Q: What does r2SCAN with HSE06 band edges give for Eu on Zn's site in MgZnS2 in P-4m2?
A: The zero-phonon line (ZPL) for electron capture at q = +1 is 2.66 eV, the lattice reorganization energy λ (e⁻ capture, initial q = +1) is 0.25 eV, the average phonon energy for electron capture in charge state +1 is 36 meV, the lower-bound estimate of the Huang–Rhys parameter S for electron trapping in charge state +1 is 6.9, the classical barrier for electron capture by multiphonon emission at a center of charge +1 is 5.77 eV and the vertical emission energy for radiative electron capture by the +1 state is 2.41 eV.

Q: What does r²SCAN give for Zr6RhS2 in #58?
A: The average volume of zirconium atoms by Bader partitioning is 17.9 Å3, the average volume of rhodium atoms by Bader partitioning is 25.6 Å3 and the average volume of sulfur atoms by Bader partitioning is 21.1 Å3.

Task: estimate the r2SCAN+U result for CaNiGe2O6 in P21/c.
Answer: electron DOS mass mde 0.39 m0, effective density of states in the conduction band at 300 K 6.1e+18 cm^-3, energy separation to the next conduction band of the same spin 0.89 eV, hole mass 7.3 m0, hole density-of-states effective mass 7.8 m0 and effective density of states for holes at T = 300 K 5.4e+20 cm^-3

Task: estimate the r²SCAN result for Ca8Au2Ga in Cm.
Answer: shortest Ca–Au bond length 3.05 Å and shortest Ca–Ga bond length 3.19 Å

Task: estimate the r²SCAN result for CaSnS3 in #148.
Answer: maximum phonon wavenumber 347 1/cm, highest zone-center longitudinal optical phonon frequency 347 1/cm, average phonon frequency 198 1/cm, equivalent Debye temperature for the first phonon frequency moment 381 K, largest gap in the vibrational density of states (VDOS) 0 1/cm and zero-point energy 36.9 meV atom⁻¹

Q: What does HSE06 give for the strontium-aluminum pair (SrZr–AlZr) in monoclinic zirconium(IV) oxide in #14 (remark: the host may rearrange around Al_Zr–Sr_Zr(0); the host may rearrange around Sr_Zr(0))?
A: The binding energy (positive if bound) for neutral pair from neutral constituents is 1.35 eV.

Q: What does r2SCAN+U give for K2FePt2O6 in #12?
A: The Fe-site μ_spin magnitude (incl. SOC) is 3.49 Bohr magnetons.

Task: estimate the r²SCAN result for NaNd2RuO6 in P21/c (at 300 K).
Answer: cubic force at classical thermal amplitudes (% of harmonic) 16, percent of heat-carrying phonon scattering due to four-phonon processes 8 and tunnelling contribution as a percentage of thermal conductivity 11

In the lab, In3AlP4 (alloy, P63mc) shows a band gap of 2.05 eV (nanostructure, 300 K, cathodoluminescence).
Task: estimate the B1WC result for In3AlP4 in P-4m2.
Answer: computed band gap 1.85 eV

Q: What does PBEsol give for ordered Cd0.5Hg0.5Te in #31 (P = 1 GPa)?
A: The minimum optical phonon frequency ω_min at the Γ point (imaginary modes negative) is 19.18 1/cm.

Q: What does r2SCAN+U and HSE06 give for ZrTaVO6 in #102?
A: The high-frequency relative permittivity is 4.77, the lattice contribution to the static dielectric constant is 31.6, the optical refractive index is 2.19, the optical birefringence is 0.093, the sub-bandgap reflectance is 0.138 and the electronic polarizability volume is 14.0 Å³ per formula unit.

Q: What does r2SCAN+rVV10 with HSE06 band edges give for cubic SrN2O6(111) deposited on tetragonal ZnF2(101)?
A: The Ev(film) - Ev(substrate) is 0.744 eV and the Ec(film) - Ec(substrate) is 0.372 eV.